DFT results

According to r²SCAN, Ca2CoH6Li (Fm-3m) has a total magnetic moment per atom of 0.00 μB/atom.
At the r²SCAN level, BiPbPd (I4mm) shows a total magnetic moment per atom of 0.00 μB/atom.
At the r2SCAN+rVV10 level, LaRbS2SeTl2 (P21/m) shows a total magnetic moment per atom of 0.00 μB/atom.
At the r2SCAN+rVV10 level, KNdTe2 (R-3m) (remark: 4f moments left out) shows a total magnetic moment per atom of 0.00 μB/atom.
According to r²SCAN, B5O9Y (P21/c) has a total magnetic moment per atom of 0.00 μB/atom.
At the r²SCAN level, O2SnV (R-3m) shows a total magnetic moment per atom of 0.00 μB/atom.
At the RPBE level, kagome FeGe (remark: in its own antiferromagnetic order) shows a total magnetic moment per atom of 0.00 μB/atom. Measurements on FeGe (cubic B20, P213) find a saturation moment per atom of 0.5 μB.
At the r2SCAN+rVV10 level, VPS4 (P-1) shows a total magnetic moment per atom of 0.00 μB/atom.
According to r2SCAN+rVV10, AlKO3Rb2 (C2/m) has a total magnetic moment per atom of 0.00 μB/atom.
According to LDA, ScZrRuCo (F-43m) (on the lattice of ScZrRuIr) has a total magnetic moment per atom of 0.00 μB/atom.
According to r²SCAN, BaCdIn (C2/m) has a total magnetic moment per atom of 0.00 μB/atom.
According to r2SCAN+U, Cu3Fe8O16Zn (P-4m2) has a total magnetic moment per atom of 1.32 μB/atom.
At the r²SCAN level, Bi4MnS7 (C2/m) shows a total magnetic moment per atom of 0.00 μB/atom.
According to r²SCAN, BiSc6Si2 (Immm) has a total magnetic moment per atom of 0.00 μB/atom.
According to r²SCAN, MnFeGa (Pnma) has a total magnetic moment per atom of 0.00 μB/atom.
At the r2SCAN+U+rVV10 level, As2F13FeH3O (Pnma) shows a total magnetic moment per atom of 0.00 μB/atom.
At the PBEsol level, zinc-blende FeN (F-43m) shows a total magnetic moment per atom of 0.00 μB/atom.
At the r²SCAN level, AuNi5Pt4 (P4/mmm) (spins ferromagnetic) shows a total magnetic moment per atom of 0.58 μB/atom.
At the r2SCAN+rVV10 level, Cu2O7Pr4 (C2/m) (remark: 4f moments left out) shows a total magnetic moment per atom of 0.00 μB/atom.
According to r2SCAN+U, CsO8P2Pu (P-3) has a total magnetic moment per atom of 0.25 μB/atom.
At the r²SCAN level, Cu2F8Sr (I-4) shows a total magnetic moment per atom of 0.00 μB/atom.
At the BEEF-vdW level, Mn3Ti2W (P4/mmm) shows a total magnetic moment per atom of 0.09 μB/atom.
According to r²SCAN, Co3FeO8 (Immm) has a total magnetic moment per atom of 0.42 μB/atom.
At the PBEsol level, NaLa2Si2SBr (R3m) shows a total magnetic moment per atom of 0.00 μB/atom.
According to r²SCAN, Sr2PaO4 (Pbam) has a total magnetic moment per atom of 0.00 μB/atom.
According to r²SCAN, Y3O4F (Cc) has a total magnetic moment per atom of 0.00 μB/atom.
At the r²SCAN level, F6MoSr (Fm-3m) shows a total magnetic moment per atom of 0.25 μB/atom.
At the r²SCAN level, OScZr3 (Pm-3m) shows a total magnetic moment per atom of 0.00 μB/atom.
According to r2SCAN+rVV10, CuPSe3 (C2/m) has a total magnetic moment per atom of 0.00 μB/atom.
At the B3LYP level, SSi (Cmcm) shows a total magnetic moment per atom of 0.00 μB/atom.
According to r²SCAN, BaCuMnS3 (P21/m) has a total magnetic moment per atom of 0.67 μB/atom.
At the r²SCAN level, HfNbTa2 (F-43m) shows a total magnetic moment per atom of 0.00 μB/atom.